Measurements on CuCrO2 (R-3m) find an ordered moment of 2.8 μB (for Cr, give or take 0.2, the largest moment of an elliptical helix, at 5 K, by neutron diffraction, on a single crystal). Within PBEsol, CuCrO2 (Cmcm) (+3% uniaxial strain along [100], other dimensions held) is found to have a highest zone-centre vibration of the computed cell of 698.3 cm⁻¹, a largest spin moment on one atom of 2.424 μB, an energy relative to the unstrained cell of 7.272 meV/atom and a uniaxial stress, positive in tension of 7.267 GPa.
Within HSE06, CaPbF<sub>4</sub> (P4/mmm) is found to have a highest zone-centre vibration of the computed cell of 369.3 cm⁻¹ and an energy of mixing from CaF2 and PbF2 in the Fm-3m structure of 21.71 meV/atom.
Within r²SCAN, Na2LiO3 (Cm) is found to have a highest zone-centre vibration of the computed cell of 882.7 cm⁻¹.
Within r²SCAN, ordered Sn<sub>0.25</sub>Ge<sub>0.75</sub>Te (R3m) is found to have a highest zone-centre vibration of the computed cell of 152.8 cm⁻¹ and an energy of mixing from GeTe and SnTe in the R3m structure of 15.62 meV/atom.